{"formula": "Fr2NaGaCl5F", "sg": "I4mm", "case": "+3.6% shear strain between [110] and [001]", "xc": "DFT-r2SCAN", "calculated Eg (direct) [eV]": 3.629}
{"formula": "ZnSe", "sg": "#156", "case": "+3% equibiaxial strain in (0001), other strain components zero", "xc": "r2SCANh", "calculated Eg (direct) [eV]": 2.165, "observed": "unstrained ZnSe (F-43m): band gap 2.6 eV (0 K)"}
{"formula": "Na2ScO6Br", "sg": "#148", "case": "lattice fixed to that of Na2ScO6I", "xc": "DFT-HSE06", "calculated Eg (direct) [eV]": 2.570}
{"formula": "CuInSnS4", "sg": "I-4", "xc": "HSE12s", "calculated Eg (direct) [eV]": 1.992, "observed": "CuInSnS4 (I-4): band gap 1.4 eV (nanostructure, UV-vis absorption)"}
{"formula": "CdHgZn2S4", "sg": "#160", "xc": "DFT-HSE06", "calculated Eg (direct) [eV]": 1.652}
{"formula": "chalcopyrite CuGaTe2", "sg": "I-42d", "case": "-3% uniaxial strain along [110]", "xc": "DD-PBE0", "calculated Eg (direct) [eV]": 0.805, "observed": "unstrained CuGaTe2 (chalcopyrite, I-42d): band gap 1.23 eV"}
{"formula": "Ca4H6BrCl", "sg": "#12", "case": "under biaxial strain of +0.75% in the (010) plane", "xc": "DD-RSH-CAM", "calculated Eg (direct) [eV]": 3.568}
{"formula": "rocksalt CaO", "xc": "DD-RSH-CAM", "calculated Eg (direct) [eV]": 7.608, "observed": "smallest direct gap 6.88 eV (NaCl type, single crystal, 2 K, direct gap at X point)"}
{"formula": "Sr2AlNbO6", "sg": "Fm-3m", "case": "+4.5% uniaxial strain along [111]", "xc": "DFT-PBEsol", "calculated Eg (direct) [eV]": 2.863}
{"formula": "NiAs-type MgSe", "xc": "DFT (LDA)", "calculated Eg (direct) [eV]": 2.154, "observed": "MgSe (zincblende, F-43m): band gap 4.0 eV"}
{"formula": "KCuBi2O2S2", "sg": "P-4m2", "xc": "SG4", "calculated Eg (direct) [eV]": 0.877}
{"formula": "HgN3", "sg": "#14", "case": "at 0.5 GPa", "xc": "MS1", "calculated Eg (direct) [eV]": 2.832}
{"formula": "ZrSe3", "sg": "#11", "case": "under biaxial strain of +1% in the (001) plane", "xc": "r2SCAN-L", "calculated Eg (direct) [eV]": 0.944}
{"formula": "SnZnSe2", "sg": "#186", "case": "two-dimensional (2D) nanosheet, 1-layer-thick film", "xc": "HISS", "calculated Eg (direct) [eV]": 2.388}
{"formula": "ZnTlN3O6", "sg": "#146", "case": "lattice fixed to that of CdTlN3O6", "xc": "DFT-r2SCAN", "calculated Eg (direct) [eV]": 2.575}
{"formula": "ordered Cd0.25Zn0.75O", "sg": "#8", "xc": "DFT-r2SCAN", "calculated Eg (direct) [eV]": 0.751, "observed": "Cd0.25Zn0.75O (alloy, P63mc): band gap 2.46 eV (film, near-band-edge luminescence)"}
{"formula": "CsIF", "sg": "#139", "case": "(1 0 1) face, 8.5 Å thin film", "xc": "EV93", "calculated Eg (direct) [eV]": 2.129}
{"formula": "ZnSiPSb", "sg": "Cc", "case": "+0.75% biaxial strain in the (001) plane", "xc": "DFT (LDA)", "calculated Eg (direct) [eV]": 0.738}
{"formula": "BSi2As", "sg": "I-42d", "case": "+1.5% biaxial strain in the (001) plane, other dimensions held", "xc": "B3PW91", "calculated Eg (direct) [eV]": 1.118, "strain-induced change in total energy [meV atom⁻¹]": 5.945, "mean biaxial stress (tension positive) [GPa]": 3.917}
{"formula": "Sc2Ge2O7", "sg": "#12", "case": "lattice fixed to that of Sc2Si2O7", "xc": "B3LYP", "calculated Eg (direct) [eV]": 6.913}
{"formula": "C5FeO5", "sg": "#15", "xc": "DD-PBE0", "calculated Eg (direct) [eV]": 6.906}
{"formula": "CuPt-ordered In0.5Al0.5P", "sg": "#160", "case": "at 1.5 GPa", "xc": "GW (G0W0 from PBEsol)", "calculated Eg (direct) [eV]": 2.409, "observed": "In0.5Al0.5P (alloy, F-43m): smallest direct gap 2.69 eV (film, 5 K)"}
{"formula": "NaNbO3", "sg": "Pm-3m", "case": "at 2 GPa", "xc": "DFT-PBEsol", "calculated Eg (direct) [eV]": 2.405, "observed": "NaNbO3 (Pbcm) at ambient pressure: smallest direct gap 4.45 eV (295 K, spectroscopic ellipsometry)"}
{"formula": "In3Ga2AlAs6", "sg": "#21", "xc": "r2SCANh", "calculated Eg (direct) [eV]": 1.036}